First-principles data

| Crystal | Space group | System | Functional | Remark | Result | expt. |
|---|---|---|---|---|---|---|
| LaO2 | Amm2 | (010) surface, 3.7 Å film | hybrid DFT (HSE06) | - | surface energy 0.71 J/m^2 | - |
| B1 rubidium bromide | - | - | r²SCAN+rVV10 | without LO-TO splitting | maximum zone-center phonon frequency (no LO-TO splitting) 96 1/cm | RbBr (Fm-3m): highest zone-centre phonon = 88 cm⁻¹ (film, far-infrared transmission) |
| Ni(111) on WO3(010) (monoclinic tungsten trioxide structure) | - | - | r²SCAN+rVV10 | this method failed a lab check: a work of adhesion's change between two substrates | work of separation 0.93 J/m^2; W_ad (capped at 2γ_metal) 0.93 J/m^2; contact angle θ 129 ° | - |
| Ba2MnS4 | Fmmm | - | DFT (r2SCAN) | not the ground state | net magnetization 0.00 μB per atom | - |
| MgB7(001) on a Mg3Nb6O11(0001) substrate | - | - | r²SCAN+rVV10 with HSE06 band edges | - | valence band offset E_v(MgB7) − E_v(Mg3Nb6O11) -0.749 eV; conduction band offset E_c(MgB7) − E_c(Mg3Nb6O11) 0.222 eV | - |
| thorium tetraboride | P4/mbm, #127 | - | DFT (r2SCAN) | - | width of the energy range where the principal components of Re ε differ in sign 0.00 eV; mean imaginary part of the interband dielectric function from 800 to 2500 nm 17 | - |
| CoSn2 on Si(001) | - | - | r²SCAN with HSE06 band edges | this method failed its lab check | barrier height Φ_Bn 0.59 eV; barrier height Φ_Bp 0.53 eV | - |
| Os3CuAl6 | P4/mmm, #123 | - | DFT (r2SCAN) | - | mass density 9.72 g cm⁻³; ΔE vs. competing phases 27 meV atom⁻¹; cohesion energy 5.52 eV/atom; electronic DOS g(E_F) 0.15 per eV per atom | - |
| Cu2MgO4 | I4_1/a, #88 | interstitial O (O_i) | r²SCAN with HSE06 band edges | - | E_ZPL (electron capture, initial charge +1) 1.11 eV; reorganization energy for electron capture by the q = +1 defect 0.63 eV; ⟨ħω⟩ (e⁻ capture, initial q = +1) 34 meV; S (Huang–Rhys, lower bound) for e⁻ capture at q = +1 18.9; classical ΔE_b for nonradiative electron capture at charge +1 0.09 eV; photoluminescence peak energy for radiative recombination of a conduction-band electron with the defect in charge state +1 0.48 eV | - |
| V2MnIr2CuAl2 | P-4m2, #115 | - | DFT (r2SCAN) | - | mass density 10.2 g cm⁻³ | - |
| GeSi3 | P3m1 | - | TPSSh | - | calculated maximum gap around the Fermi energy 0.923 eV; calculated gap between the highest occupied and lowest unoccupied levels 0.923 eV | - |
| LaMoN3 | C2/c, #15 | - | DFT (r2SCAN) | - | volume per atom 16.3 Å³/atom | - |